| Crystal | Space group | System | Functional | Remark | Result | experimental value |
|---|---|---|---|---|---|---|
| ordered Hf0.4Zr0.4Ti0.2O2 | R3m, no. 160 | - | MACE-MPA-0 (machine-learned potential) | - | lowest optical phonon at the zone centre (negative if imaginary) -100.6 cm⁻¹ | - |
| moly disulfide | R-3m, no. 166 | - | rVV10 | - | lowest optical phonon at the zone centre (negative if imaginary) 189.3 cm⁻¹ | - |
| zirconium disulphide | P6_3mc, no. 186 | - | r2SCAN+D3(BJ) | - | lowest optical phonon at the zone centre (negative if imaginary) 23.91 cm⁻¹; lattice thermal conductivity across the c axis at 300 K 15.17 W/(m K) | ZrS2 (P-3m1): thermal conductivity 2.22 W/(m K) |
| Ba2Ca2As2O | I4/mmm, no. 139 | - | GGA-PBEsol | - | lowest optical phonon at the zone centre (negative if imaginary) 67.41 cm⁻¹ | - |
| ordered Cd0.25Hg0.75S0.25Se0.25Te0.5 | Cm, no. 8 | - | Stillinger-Weber (force field) | - | lowest optical phonon at the zone centre (negative if imaginary) 61.31 cm⁻¹ | - |
| ordered Zn0.5Cd0.5S | I-42d, no. 122 | - | r²SCAN | - | lowest optical phonon at the zone centre (negative if imaginary) 65.22 cm⁻¹; mean electronic relative permittivity 5.498; long-wavelength refractive index (mean over directions) 2.345 | - |
| CoGeSi | F-43m, no. 216 | - | MACE-MPA-0 (machine-learned potential) | - | lowest optical phonon at the zone centre (negative if imaginary) 229.1 cm⁻¹ | - |
| intermetallic TiZn | P4/nmm, no. 129 | at the lattice parameters of TiAg | r²SCAN | - | lowest optical phonon at the zone centre (negative if imaginary) 94.73 cm⁻¹ | - |
| Al7As5Sb2 | R3m, no. 160 | 6 GPa | GGA-PBEsol | - | lowest optical phonon at the zone centre (negative if imaginary) 27.66 cm⁻¹ | - |
| ordered Hg0.5Zn0.5SnSb2 | I-4, no. 82 | - | GAM | - | lowest optical phonon at the zone centre (negative if imaginary) 33.26 cm⁻¹ | - |
| titanium tin nitride Ti2SnN | R-3m, no. 166 | - | PET-MAD-S 1.6 (machine-learned potential) | - | lowest optical phonon at the zone centre (negative if imaginary) 83.33 cm⁻¹ | - |
| calcium strontium bromide Ca2SrBr6 | P-62m, no. 189 | - | r²SCAN | - | lowest optical phonon at the zone centre (negative if imaginary) -75.95 cm⁻¹; mean electronic relative permittivity 3.643; long-wavelength refractive index (mean over directions) 1.909; birefringence (extraordinary less ordinary index) -0.009 | - |
| SnPt2S4Se2 | P3m1, no. 156 | -1.5% uniaxial deformation along [1-100] | HSE06+D3(BJ) | - | lowest optical phonon at the zone centre (negative if imaginary) 30.15 cm⁻¹ | - |
| Rb2NaCaF6 | Fm-3m | - | PET-MAD-S 1.6 (machine-learned potential) | - | lowest optical phonon at the zone centre (negative if imaginary) -63.43 cm⁻¹ | - |
| KZnSb | P63/mmc | - | GGA-PBEsol | - | lowest optical phonon at the zone centre (negative if imaginary) 37.78 cm⁻¹; mean lattice thermal conductivity at 300 K 2.836 W/(m K); lattice thermal conductivity along the c axis at 300 K 0.785 W/(m K); mean lattice thermal conductivity at 300 K with a single isotope of each element 2.889 W/(m K) | - |
| intermetallic SrLa2Hg3 | P4/mmm, no. 123 | +3% shear deformation between [100] and [001] | r²SCAN | - | lowest optical phonon at the zone centre (negative if imaginary) 38.15 cm⁻¹ | - |
| Sn3S5Se | P31m, no. 157 | under biaxial strain of -1.5% in the (0001) plane | r2SCAN+D3(BJ) | - | lowest optical phonon at the zone centre (negative if imaginary) 70.45 cm⁻¹ | - |
| ruthenium silicide Ru2Si | Fm-3m, no. 225 | 8 GPa | optB88-vdW | - | lowest optical phonon at the zone centre (negative if imaginary) 201.9 cm⁻¹ | - |
| NbTiCN | P-6m2 | - | PET-OMat-S (machine-learned potential) | - | lowest optical phonon at the zone centre (negative if imaginary) 104.9 cm⁻¹ | - |
| Zr2S | P63/mmc | +0.75% uniaxial strain along [0001] | DFT-LDA | - | lowest optical phonon at the zone centre (negative if imaginary) 76.20 cm⁻¹ | - |
| Cu2CdSiSeTe3 | Cm, no. 8 | -2% uniaxial deformation along [100] | r²SCAN | - | lowest optical phonon at the zone centre (negative if imaginary) 44.78 cm⁻¹ | - |
| Pt3Cu2 | R-3m | at 4 GPa | MEAM (force field) | - | lowest optical phonon at the zone centre (negative if imaginary) 44.51 cm⁻¹ | - |
| calcium bismuth tin oxide CaBi2SnO6 | R3, no. 146 | - | GGA-PBEsol | - | lowest optical phonon at the zone centre (negative if imaginary) 76.97 cm⁻¹; mean electronic relative permittivity 5.656; long-wavelength refractive index (mean over directions) 2.378; birefringence (extraordinary less ordinary index) -0.078 | - |
| YCu4Ga2 | I4/mmm | - | GGA-PBEsol | - | lowest optical phonon at the zone centre (negative if imaginary) 91.23 cm⁻¹; resistivity from phonons at 300 K (in the basal plane) 16.70 μΩ cm; resistivity from phonons at 300 K (along c) 16.36 μΩ cm; electron-phonon coupling constant λ 0.335; electrons' mean free path at 300 K 8.892 nm | - |
| AgTeF6 | Fm-3m, no. 225 | +2.4% biaxial strain in (111), no Poisson relaxation | HSE | - | lowest optical phonon at the zone centre (negative if imaginary) 49.06 cm⁻¹ | - |
| antiperovskite Sc3InN | Pm-3m, no. 221 | ε = -3% along [111], all other strain components zero | DFT-LDA | - | lowest optical phonon at the zone centre (negative if imaginary) 158.4 cm⁻¹ | - |
| Ni8Sb2P | C2/m, no. 12 | - | GGA-PBEsol | doubtful: it relaxed to a cell whose proportions differ from the given one's by over 8% | lowest optical phonon at the zone centre (negative if imaginary) 74.24 cm⁻¹ | - |
| Cu2ZnSnS4 | I-4 | - | GGA-PBEsol | - | lowest optical phonon at the zone centre (negative if imaginary) 76.89 cm⁻¹; mean lattice thermal conductivity at 300 K 12.59 W/(m K); lattice thermal conductivity across the c axis at 300 K 12.63 W/(m K); lattice thermal conductivity along the c axis at 300 K 12.51 W/(m K); mean lattice thermal conductivity at 300 K with a single isotope of each element 12.84 W/(m K) | thermal conductivity 4.72 W/(m K) (300 K), thermal conductivity 5.1 W/(m K) (single crystal, 295 K, 3-omega method) |
| cadmium hafnium tin oxide Cd2HfSnO6 | R3, no. 146 | under biaxial strain of +1.5% in the (0001) plane | r²SCAN | - | lowest optical phonon at the zone centre (negative if imaginary) 77.39 cm⁻¹; mean electronic relative permittivity 4.531; long-wavelength refractive index (mean over directions) 2.129; birefringence (extraordinary less ordinary index) -0.077 | - |
| iridium cobalt nickel silicide IrCoNi2Si2 | P4mm, no. 99 | at the lattice parameters of IrPdNi2Si2 | SevenNet-l3i5 (machine-learned potential) | - | lowest optical phonon at the zone centre (negative if imaginary) 92.17 cm⁻¹ | - |
| ordered Cd0.75Hg0.25Se | R3m, no. 160 | - | r²SCAN | - | lowest optical phonon at the zone centre (negative if imaginary) 20.65 cm⁻¹ | - |
| niobium(IV) sulfide | R-3m, no. 166 | - | DFT-LDA | - | lowest optical phonon at the zone centre (negative if imaginary) 230.7 cm⁻¹ | - |